First-principles data

| compound | symmetry | system | functional | remark | result | expt. |
|---|---|---|---|---|---|---|
| trigonal In3SeF7 | #156 | nanosheet, layer number N = 1 | HSE06+D3 | - | cleavage energy 0.1 J/m^2 | - |
| hexagonal PdTc3 | #194 | - | the RPA on formation and cohesion (on r2SCAN's orbitals) | - | RPA cohesive energy 6.22 eV per atom; RPA energy of formation ΔEf -0.125 eV per atom | - |
| ZnGeAs2(101) [I-42d] deposited on BeO(10-10) [P63mc] | - | - | r2SCAN+rVV10 with HSE06 band edges | - | hole barrier from ZnGeAs2 into BeO 3.98 eV; electron barrier from BeO into ZnGeAs2 -4.59 eV | - |
| orthorhombic Ir2Tb3Ge3 | #63 | - | r2SCAN | - | reflectivity (450 nm) 44 %; reflectivity (550 nm) 40 %; reflectivity (633 nm) 46 %; reflectivity (650 nm) 47 % | - |
| monoclinic Nb2BaO6 | #12 | - | PET-MAD-S 1.6 (machine-learned potential) | - | volume per atom 16 A^3/atom | Nb2BaO6 (P21/c): volume = 13.86 Å³/atom (diffraction) |
| LaYZn2As2O2 | P4mm | - | r2SCAN | - | per-atom electron population of the occupied Zn(3d) states 10; zinc 3d band centre (filled states only, valence band top at zero) -7.45 eV; per-atom electron population of the occupied As(4s) states 1.7; arsenic 4s band centre (filled states only, valence band top at zero) -10.78 eV; per-atom electron population of the occupied As(4p) states 4.4; arsenic 4p band centre (filled states only, valence band top at zero) -2.64 eV | - |
| trigonal SnAlPd4La2 | #164 | - | r2SCAN | - | Drude plasma frequency 4.49 eV; rms electron group velocity at EF 5.36 ×10⁵ m/s; electrical resistivity times electron MFP 14.3 ×10⁻¹⁶ Ω m²; smallest principal plasma frequency 2.63 eV; maximum plasma frequency 5.18 eV; ρλ along the most favorable axis 11.3 ×10⁻¹⁶ Ω m² | - |
| bixbyite Y2O3 | - | Ge–vacancy defect pair (Ge_Y–V_Y) | HSE06 | the host may rearrange around Ge_Y–v_Y(+1) | Eb for Ge_Y^+ + V_Y^0 → (Ge_Y-V_Y)^+ (positive = bound) 1.17 eV | - |
| triclinic RhPtF6 | #2 | - | r2SCAN | - | second-order elastic constant C11 92.7 GPa; second-order elastic constant C12 27.8 GPa; second-order elastic constant C13 52.0 GPa; second-order elastic constant C22 78.4 GPa; second-order elastic constant C23 49.5 GPa; second-order elastic constant C33 99.6 GPa | - |
| orthorhombic MgCa2Sb2 | #36 | (0 1 0) surface, Ca termination above Sb | r2SCAN+rVV10 | - | Ca surface-atom displacement along the outward normal, referenced to the slab center -1.67 angstrom | - |
| β-AlGaO3 | - | - | HSE06 | - | computed bandgap energy 5.1 eV | AlGaO3 (alloy, R-3c): band gap = 6.45 eV (film, XPS energy-loss onset) |
| tetragonal SnZnNi | #129 | - | r2SCAN | - | shortest Ni–Zn distance 2.52 angstrom; shortest Ni–Sn distance 2.64 angstrom | - |
| YPdPtAl | P-3m1 | - | r2SCAN | - | electric field gradient Vzz at Y -5.34 ×10²¹ V/m²; EFG asymmetry parameter η at the Y site 0.00; electric field gradient Vzz at Pd -1.71 ×10²¹ V/m²; EFG asymmetry parameter η at the Pd site 0.00; Pd NQCC (absolute value) 27.2 MHz; position of the highest-frequency peak in the palladium NQR spectrum 8.17 MHz | - |
| Ba3LaScS6 | R-3c | - | r2SCAN+rVV10 | - | ΔE_hull 0.0 meV atom⁻¹; E_coh 5.54 eV per atom; mass density 4.37 g/cm³ | - |
| monoclinic CaSb2H2F14 | #14 | - | r2SCAN | - | ΔE_hull 0.0 meV atom⁻¹; E_coh 3.89 eV per atom; mass density 3.41 g/cm³; formation energy with SOC -2.613 eV per atom | - |
| triclinic PuRbF5 | #2 | - | r2SCAN+U | - | magnetic moment 0.6 μ_B/atom | - |
| Y6RuO12 | R-3 | at 300 K | r2SCAN | - | intragranular κ_lat along the a axis (grain size 100 nm) 2.3 W/mK; single-grain lattice thermal conductivity κl (b axis, 100 nm grain) 2.3 W/mK; lattice thermal conductivity κL of an individual 100 nm crystallite along the c axis 2.9 W/mK | - |
| tetragonal Al3TiSc4 | #123 | - | r2SCAN | - | D(EF) 0.46 per eV per atom | - |
| K2CrO3 | C2/c | - | HSE06 | - | computed min. direct gap 3.53 eV | - |
| La3CmO7 | Cmcm | - | r2SCAN | - | minimum Cm–O interatomic distance 2.11 angstrom; shortest La–O distance 2.36 angstrom | - |
| orthorhombic ordered Sc0.5Al0.5N | #26 | electron transport | HSE06 + spin-orbit coupling | - | maximum PF/τ at 300 K 12 ×10¹⁰ W/(m K² s); maximum PF/τ at 600 K 30 ×10¹⁰ W/(m K² s); maximum PF/τ at 900 K 50 ×10¹⁰ W/(m K² s) | - |
| monoclinic DyTb2Cs3S6 | #12 | Pm dopant on a Tb site (Pm_Tb), in the growth limit that most favours this defect | r2SCAN+rVV10 with HSE06 band edges | - | defect formation energy at the valence band maximum (q = +2) 0.47 eV; defect formation energy at the valence band maximum (q = +1) 0.01 eV; defect formation energy at the valence band maximum (q = 0) 0.01 eV | - |
| triclinic PdMnTlCl6 | #1 | - | r2SCAN+U+rVV10 shifted to the HSE06 gap | - | long-wavelength refractive index 2.11; high-frequency dielectric constant ε∞ 4.47; RI at 589 nm 1.87; static electronic birefringence 0.434; Δn(589 nm) 0.315; direct absorption edge (α = 1 μm⁻¹) 1.67 eV | - |
| monoclinic Cu4Pd3Ti2 | #12 | - | r2SCAN | - | bulk modulus B0 173 GPa | - |